According to OFR2, orthorhombic FeB<sub>4</sub> (uniaxially strained by +1% along [010]) has a volume of 7.2 Å³ per atom. Experiment gives unstrained FeB4 (Pnnm) a volume of 7.28 Å³/atom (diffraction).
At the optB86b-vdW level, Ba3CaSi2 (P21/m) shows a volume of 34.3 Å³ per atom.
At the r2SCAN meta-GGA level, LaPt<sub>2</sub>SbAs (P4/nmm) shows a volume of 21.4 Å³ per atom.
At the HISS level, TaAsP (Cm) shows a volume of 16.6 Å³ per atom.
According to rSCAN, LiYSTe (P3m1) has a volume of 26.6 Å³ per atom.
At the PET-MAD-S 1.6 (machine-learned potential) level, In<sub>2</sub>SnN (P6<sub>3</sub>/mmc) shows a volume of 19.8 Å³ per atom.
At the HSE06+D3(BJ) level, CaOBr (C2/m) shows a volume of 20.8 Å³ per atom.
According to r2SCAN meta-GGA, MnPtAu2 (I4/mmm) has a volume of 16.4 Å³ per atom.
At the HSE06 hybrid DFT level, InGaTe (P3m1) (+2% uniaxial strain along [0001]) shows a volume of 28.4 Å³ per atom.
At the r2SCAN+rVV10 level, MnTeS (P2/m) shows a volume of 22.0 Å³ per atom.
According to BEEF-vdW, Sn3Ge2 (Imm2) (at 2 GPa) has a volume of 30.8 Å³ per atom.
At the r2SCAN meta-GGA level, Ti<sub>4</sub>AuAsO<sub>2</sub> (P-6m2) shows a volume of 13.3 Å³ per atom.
At the DFT (PBEsol) level, BaSrSn<sub>2</sub>Cl<sub>12</sub> (R-3m) shows a volume of 32.5 Å³ per atom.
According to r2SCAN meta-GGA, LaCuF<sub>6</sub> (R-3m) has a volume of 11.9 Å³ per atom.
According to HSEsol, Hg3SeS2 (Cc) has a volume of 26.1 Å³ per atom.
At the r2SCAN meta-GGA level, FePt2Ni (I-4m2) shows a volume of 13.6 Å³ per atom.
At the r2SCAN+rVV10 level, Tl<sub>5</sub>BiSe<sub>4</sub> (C2/m) shows a volume of 30.6 Å³ per atom.
At the r2SCAN meta-GGA level, La<sub>2</sub>Cu<sub>3</sub>Ga<sub>2</sub> (C2/m) shows a volume of 21.0 Å³ per atom.
According to r2SCAN meta-GGA, (NH<sub>4</sub>)<sub>3</sub>Ga<sub>2</sub>(PO<sub>4</sub>)<sub>3</sub> (C2/c) has a volume of 9.1 Å³ per atom.
At the HSE06 hybrid DFT level, Be<sub>2</sub>LiGaSe<sub>4</sub> (I-42m) shows a volume of 19.7 Å³ per atom.
According to r2SCAN meta-GGA, Sc3TaRu3 (R3m) has a volume of 17.7 Å³ per atom.
According to r2SCAN+rVV10, Pt3Pb2Te2 (Pmmn) has a volume of 24.4 Å³ per atom.
According to GAM, In6AlAs6Sb (R3m) has a volume of 31.0 Å³ per atom.
At the r2SCAN meta-GGA level, Rb<sub>2</sub>Ag<sub>2</sub>HfO<sub>4</sub> (C222) shows a volume of 21.1 Å³ per atom.